[DFT (r2SCAN)] triclinic PrB2O4Cl in P-1: ΔEf = -2.91 eV atom⁻¹
[HSE06 + spin-orbit coupling] trigonal BiPdSbO6 in P312, electrons: Seebeck coefficient (1e+18 cm⁻³ doping, 600 K) = -492 μV/K, Seebeck coefficient (1e+19 cm⁻³ doping, 600 K) = -296 μV/K, Seebeck coefficient (1e+20 cm⁻³ doping, 600 K) = -126 μV/K, Seebeck coefficient (1e+21 cm⁻³ doping, 600 K) = -62 μV/K
[G0W0@r2SCAN] monoclinic thallium mercury selenide (Tl2Hg3Se4) in C2/c, structure from r2SCAN with the rVV10 vdW correction: theoretical direct band gap = 2.00 eV; vs experimental value: optical gap 1.57 eV (at an unstated temperature)
[DFT (r2SCAN)] rock-salt ThN in Fm-3m: shear modulus = 91 GPa, Young's modulus = 236 GPa